Computed values

| Crystal | Space group | Case | experiment | Theory | Remark | Result |
|---|---|---|---|---|---|---|
| CaAu2Ge | Pnma | - | - | r2SCAN meta-GGA | - | energy above the ground-state hull 37 meV/atom; atomization energy per atom 3.79 eV/atom; density of states at the Fermi level 0.44 per eV per atom; unenhanced Sommerfeld coefficient γ 4.12 mJ/(mol K²); density 10.42 g/cm3; formation energy per atom including spin-orbit coupling -0.597 eV/atom |
| Ag3Zn | Pmmn | - | - | r2SCAN meta-GGA | - | energy above the ground-state hull 18 meV/atom; atomization energy per atom 2.53 eV/atom; density of states at the Fermi level 0.25 per eV per atom; unenhanced Sommerfeld coefficient γ 2.36 mJ/(mol K²); density 9.82 g/cm3 |
| CoRh2W | - | slab cut parallel to the (100) plane, ~8 Å slab cut parallel to {0001} of the hexagonal parent structure, with Ir occupying the outermost Co sites | - | PBEsol+DMFT | - | linear specific heat coefficient γ 14.616 mJ/(mol K²) |
| Ba2Li7 | R-3m | - | - | r2SCAN meta-GGA | - | energy above the ground-state hull 11 meV/atom; atomization energy per atom 1.67 eV/atom; density of states at the Fermi level 0.65 per eV per atom; unenhanced Sommerfeld coefficient γ 13.86 mJ/(mol K²); density 1.88 g/cm3 |
| Tl4V2O7 | P-3m1 | - | - | r2SCAN meta-GGA | - | Cv(50 K) 120 J/(mol K); Cv(100 K) 176 J/(mol K); Cv(200 K) 234 J/(mol K); Cv(298 K) 264 J/(mol K); Cv(600 K) 303 J/(mol K); Cv(1000 K) 316 J/(mol K) |
| Ag2Te | P4212 | - | Ag2Te (P21/c): cohesive energy = 2.82 eV per atom (heats of formation), formation enthalpy = -37.3 kJ/mol; Ag2Te (hessite, orthorhombic, P21/c): density = 8.35 g/cm³ (calculated from X-ray cell) | r²SCAN+rVV10 | - | energy above the ground-state hull 46 meV/atom; atomization energy per atom 2.98 eV/atom; density of states at the Fermi level 0.015 per eV per atom; unenhanced Sommerfeld coefficient γ 0.12 mJ/(mol K²); density 7.51 g/cm3; formation energy per atom including spin-orbit coupling -0.030 eV/atom |
| amorphous Zr44Hf37Ta19 oxide | - | - | - | r²SCAN+rVV10 | a learned potential made the glass | vibrational entropy (300 K) 2.35 k_B per atom; zero-point energy (ZPE) 69.0 meV/atom |
| CoS | P63/mmc | keeping the TaS lattice | - | PBEsol+DMFT | - | linear specific heat coefficient γ 23.52 mJ/(mol K²) |